Simulation summary

Q: What does rMS-RPBEl give for orthorhombic TiPd martensite?
A: The volume is 16 Å³/atom.
Experimentally, TiPd (Pm-3m) has a volume of 16.08 Å³/atom (diffraction).

Task: estimate the hybrid DFT (HSE06) result for CrVO4-type indium phosphate.
Answer: computed band gap 4.5 eV
When InPO4 (Cmcm) is measured, the band gap is 4.5 eV (orthorhombic).